DFT results

[r2SCAN + spin-orbit coupling] As2Se2S (C2/m, no. 12) (remark: The undoped crystal's own electrons and holes change the coefficient by 10 μV/K or more up to 10¹⁹ per cm³ at 900 K, and the second set's often at heavier doping and lower temperature too. Those values hang on the gap, and on giving electrons and holes the same relaxation time. r2SCAN usually makes a gap too narrow. HSE06 gives these bands a gap of 1.18 eV): Seebeck coefficient at zero doping and T = 600 K = -433 μV/K, Seebeck coefficient at zero doping and T = 900 K = -311 μV/K
[DFT-r2SCAN] MnCuSb (F-43m): logarithmic volume derivative of the magnetic moment = 0.28, bulk modulus under hydrostatic loading = 83.6 GPa [expt.: bulk modulus = 58.2 GPa (powder, synchrotron XRD in a diamond anvil cell)]
[DFT-r2SCAN] Mo3Ag (Pm-3n, no. 223): lowest q = 0 optical phonon frequency ν_opt (minus sign if imaginary) = 101.2 1/cm
[optB86b-vdW] TiSn2Se6 (C2/m, no. 12): electronic density of states near the Fermi level (within about 0.2 eV) = 0.324 states/eV per atom
[r2SCAN shifted to the HSE06 gap] K2NaV5O14·5H2O (P-1): n(589 nm) at 17° from the a axis = 1.98, principal index of refraction at λ = 589 nm with vibration direction 50° from c = 2.00, index of refraction at 589 nm along a principal axis tilted 38° from b = 2.02
[DFT-r2SCAN] FeNi8 (I4/mmm, no. 139), Si at infinite dilution (remark: it replaces Fe): solution energy referenced to the solute chemical potential at saturation = 0.29 eV, volume change = -1.4 Å³ per solute atom
[DFT-r2SCAN] ThPt2B2C (I4/mmm, no. 139): Drude plasma energy ħΩ_p = 4.83 eV, root-mean-square Fermi velocity = 5.27 ×10⁵ m/s, ρ_0λ product = 11.9 ×10⁻¹⁶ Ω m², ħω_p,min = 4.44 eV, largest principal plasma frequency = 5.53 eV, product of resistivity and electron mean free path along the most favourable axis = 10.5 ×10⁻¹⁶ Ω m²
[r2SCAN+rVV10] HoSI (Pmmn, no. 59), at 600 K: a-axis lattice thermal conductivity = 1.6 W/(m K), κ_L along b = 1.4 W/(m K), κ_ph ∥ c = 0.22 W/(m K)